First-principles data

At the r²SCAN+U+rVV10 shifted to the HSE06 gap level, hohmannite (Fe2O(SO4)2·8H2O) shows a long-wavelength index of refraction of 1.63, a clamped-ion dielectric permittivity ε(∞) of 2.65, a n(589 nm) of 1.66, a birefringence in the long-wavelength limit of 0.060, a birefringence value (Δn) at λ = 589 nm of 0.073 and an Abbe value of 28. Experimentally, it has a refractive index of 1.643 (hohmannite, at 589 nm, triclinic).
At the HSE06 level, monoclinic Ca2MoNbO6 (C2/m) shows a theoretical minimum direct band gap of 2.11 eV.
According to r²SCAN + SOC, monoclinic Bi2Li3S6Sc (C2/m) has a valence-band spin splitting of 0.00 meV, a coefficient α of the SOC-induced valence-band spin splitting of 0.00 eV Å, a magnitude of the conduction-band spin splitting of 0.00 meV and a conduction band spin splitting parameter αc of 0.00 eV Å.
At the r2SCAN level, cubic AuZn3 (Pm-3m) shows a lowest q = 0 optical phonon frequency ν_opt (minus sign if imaginary) of 79.58 1/cm.
According to r2SCAN, Mo on AlAs(110) has an interface energy E_int of 1.40 J m⁻².
According to r2SCAN, La6InBi (P4/mmm) has a shortest La–In bond length of 3.58 angstrom, a minimum La–La interatomic distance of 3.58 angstrom and a shortest La–Bi bond length of 3.60 angstrom.
At the r2SCAN level, hexagonal HfNSc (P-6m2) (P = 10 GPa) shows a ΔV/V0 of -6.215 %.
According to r²SCAN+U, tetragonal FeHfO6Ta (P4_2nm) has an occupation n_3d per Fe atom of 5.6, a centroid of the occupied Fe 3d PDOS (E_VBM = 0) of -5.85 eV, an occupation n_5d per Hf atom of 1.6, a centroid of the occupied Hf 5d PDOS (E_VBM = 0) of -3.53 eV, an occupation n_5d per Ta atom of 2.3 and a centroid of the occupied Ta 5d PDOS (E_VBM = 0) of -3.96 eV.
At the r2SCAN level, HfZnBi (I4/mmm) (+1.5% shear strain between [110] and [001]) shows a theoretical Eg of 0.00 eV.
At the GAM level, trigonal AgAl2Cu3 (P3m1) shows a density of states within about 0.4 eV of the Fermi energy of 0.285 states/eV per atom.
According to r²SCAN+rVV10, C15H9NO3 (P21) has a theoretical Eg of 1.99 eV.
At the r2SCAN level, orthorhombic antimony(III) fluoride (P2_12_12_1) shows an EFG tensor eigenvalue Vzz for Sb of -38.0 ×10²¹ V/m², a (Vxx − Vyy)/Vzz at the Sb site of 0.14, a magnitude of e²qQ/h at the Sb site of 499 MHz and a highest-frequency Sb NQR line of 149 MHz. Measurements on SbF3 (Ama2) find a field gradient asymmetry of 0.052 (for Sb, at 298 K, by nuclear quadrupole resonance) and a quadrupole coupling of 527.1 MHz (for Sb, for ¹²¹Sb, at 298 K, by nuclear quadrupole resonance).
According to a learned potential, at 300 K with vibrations, on a structure that the potential relaxed and DFT didn't, cubic C12A7:e- (I-43d) has a MLIP atomic volume at room temperature with phonon contributions of 14.90 Å³/atom. Experiment gives it a volume of 14.79 Å³/atom (diffraction).
According to r2SCAN, tetragonal Hf2RhTi (P4/mmm) has a K0 of 143 GPa.
At the HSE06 level, CrWO4 (Cmmm) shows a theoretical Eg of 0.60 eV.
At the r2SCAN level, orthorhombic Al5BaPdRh (Imm2) shows a volume-normalised absorption cross-section of a small spherical particle in water over 400–700 nm of 24 μm²/μm³ and a volume-normalised absorption cross-section of a small spherical particle in water over 700–1350 nm of 5.1 μm²/μm³.
According to HSE06, monoclinic BiIn3Sn(110) surface (C2/m) (slab thickness = 8.3 Å) (remark: doubtful: it includes the strain energy of another functional's geometry) has a surface energy σ of 0.32 J m⁻².
At the r2SCAN level, triclinic Ba7Nb3O15 (P1) shows a theoretical band gap of the nonpolar reference structure of 0.96 eV.
At the r2SCAN level, hexagonal B2ErIr3 (P6/mmm) shows a ΔHf of -0.77 eV atom⁻¹.
According to LDA, tetragonal GaNaO4Si (I-4) has a C33 of 46.06 GPa, a C44 of 33.95 GPa, a νH of 0.310, a polycrystalline longitudinal sound velocity of 4.859 km s⁻¹, a transverse acoustic velocity vT in polycrystalline form of 2.551 km s⁻¹ and a Debye temperature from elastic constants of 363.4 K.
According to r²SCAN+rVV10 shifted to the HSE06 gap, triclinic C12H12Cl3N2Sb (P-1) has a long-wavelength index of refraction of 1.85, a clamped-ion dielectric permittivity ε(∞) of 3.43, a n(589 nm) of 1.90, a birefringence in the long-wavelength limit of 0.219, a birefringence value (Δn) at λ = 589 nm of 0.243 and an Abbe value of 22.
According to r2SCAN, tetragonal IrMg3Sr (P4/nmm) has a volume of 25.8 Å³/atom.
According to TASK, Sr4As2O (I4/mmm) has a theoretical Eg of 2.35 eV.
At the r2SCAN level, orthorhombic ditantalum carbide (Pnma) shows an EFG tensor eigenvalue Vzz for C of -0.40 ×10²¹ V/m² and a (Vxx − Vyy)/Vzz at the C site of 0.55.